First-principles data

Q: What does r2SCAN+rVV10 give for SnGe₂Br₄ in P3̄m1, trigonal?
A: The magnetic moment is 0.0 μB/atom.

Q: What does PBE+D3 give for AlCuTe₂ in Amm2, orthorhombic?
A: The E_form is -0.1 eV per atom.

Q: What does DFT-PBEsol give for Ta2AlB6 in R-3m?
A: The average DOS within approximately ±0.4 eV of the Fermi level is 0.266 states/eV per atom, the VRH shear modulus G is 174.1 GPa, the E_VRH is 429.9 GPa, the largest normal-mode wavenumber at the simulation cell's Brillouin-zone center is 939.9 1/cm, the ν_VRH is 0.235 and the speed of sound (longitudinal, polycrystalline) is 7.287 km s⁻¹.

Task: estimate the G0W0@r2SCAN (with r2SCAN's spin-orbit coupling added) result for K2PtCl6-type HfRb₂Cl₆.
Answer: computed smallest direct gap from G0W0 with spin-orbit coupling 6.97 eV and computed ΔE_g (direct minus fundamental, SOC-corrected G0W0) 0.00 eV

Task: estimate the DFT-r2SCAN result for Ni₂HoSi₂ in I4/mmm, tetragonal.
Answer: E_form -0.9 eV per atom

Q: What does DFT-r2SCAN give for ZrAg₂Se₃ in P31m, trigonal?
A: The ρ_calc is 6.23 g/cm^3 and the cohesion energy is 3.97 eV per atom.

Task: estimate the r2SCAN+rVV10 result for KNi2Se2 in I4/mmm.
Answer: largest local moment 0.94 μB, J_s 0.27 T, absolute spin polarisation at the Fermi level 26 % and ferromagnetic stabilization energy relative to the lowest competing magnetic order 7 meV per magnetic atom

Task: estimate the r2SCAN, for one domain at 0 K result for IrCa₂H₅ in I4mm, tetragonal.
Answer: magnitude of the longitudinal piezoelectric coefficient d_33 along c 2.4 pC/N

Task: estimate the PW91 result for rock-salt SnSb in Fm-3m.
Answer: cell volume per atom 30 Å^3/atom
As measured, it has a volume of 28.79 Å³/atom (diffraction).

Q: What does r2SCAN+U+rVV10 give for Cr₂KF₅ in P2₁/m, monoclinic?
A: The largest local moment is 3.05 μB, the J_s is 0.00 T and the ferromagnetic stabilization energy relative to the lowest competing magnetic order is -1 meV per magnetic atom.

Q: What does DFT-r2SCAN give for NaPCO in R3m?
A: The ρ_calc is 1.682 g/cm^3.

Task: estimate the r2SCAN+rVV10 result for 1T-HfTe2 in P-3m1.
Answer: exfoliation energy per unit area 19.9 meV/Å²

Task: estimate the DFT-r2SCAN result for HfTiCN in P3m1, trigonal.
Answer: lowest Γ-point phonon frequency excluding acoustic modes (imaginary reported as negative) 194.2 1/cm, ab-plane electron-phonon resistivity at room temperature 43.86 uOhm cm, phonon contribution to the c-axis resistivity at room temperature 23.84 uOhm cm, λ_ep 0.630 and average distance an electron travels between collisions at room temperature 4.440 nm

Task: estimate the vdW-DF-cx result for InOBr in Pmmn, orthorhombic.
Answer: E_form -1.3 eV per atom

Task: estimate the DFT-PBE result for Rh₂P in Fm3̄m, cubic.
Answer: lowest Γ-point phonon frequency excluding acoustic modes (imaginary reported as negative) 239.9 1/cm

Q: What does DFT-HSE06 give for Ir₂BiSbS₂ in P2₁, monoclinic?
A: The computed direct band gap is 1.97 eV.

Q: What does a learned potential, quasi-harmonic to first order, on a structure that the potential relaxed and DFT didn't give for Zr₃NaN₄ in Pm3̄m, cubic?
A: The average linear thermal expansion coefficient at room temperature (machine-learning potential) is 8.3 ppm/K, the mean linear thermal expansion coefficient from 300 to 1000 K predicted by a machine-learning potential is 9.5 ppm/K, the Grüneisen γ (300 K, ML potential) is 2.12, the thermal pressure coefficient at room temperature from a machine-learning potential is 5.77 MPa/K, the axial thermal expansivity along a at room temperature using a machine-learned force field is 8.3 ppm/K and the b-axis CTE at room temperature (ML potential) is 8.3 ppm/K.

Task: estimate the DFT-r2SCAN result for Be₄NaSbO₇ in F4̄3m, cubic.
Answer: cell volume per atom 9 Å^3/atom
As measured, Be4NaSbO7 (P63mc) has a volume of 8.89 Å³/atom (diffraction).

Task: estimate the PBE+D3(BJ) result for ordered AlSe₀.₇₅S₀.₂₅ in P3m1, trigonal (-0.8% isotropic strain within the (0001) plane).
Answer: E(ε) − E(0) 1.196 meV/atom and mean in-plane normal stress in the tension-positive convention -0.979 GPa

Task: estimate the DFT-r2SCAN result for InY₂As in Cmcm, orthorhombic.
Answer: magnetic moment 0.0 μB/atom

Q: What does r2SCAN+U give for WMoF6 in P21/c?
A: The E_form is -2.6 eV per atom.

Task: estimate the DFT-PBEsol result for Li2MgSiO4 in Pc.
Answer: E_form -2.7 eV per atom

Q: What does TPSS give for NiAs-type VP?
A: The average DOS within approximately ±0.2 eV of the Fermi level is 0.576 states/eV per atom.

Task: estimate the r2SCAN+U+rVV10 result for NiVOF5 in P-1.
Answer: E_form -2.5 eV per atom